Calculations on ScNbO4 in C2/c with HSE06 yield a calculated Eg of 4.93 eV. As measured, ScNbO4 (monoclinic wolframite-type, P2/c) has a band gap of 4.8 eV (powder, UV-vis diffuse reflectance).

Calculations on C13H12N2O2 in P-1 (at 2 GPa) with DSH yield a calculated Eg of 4.95 eV.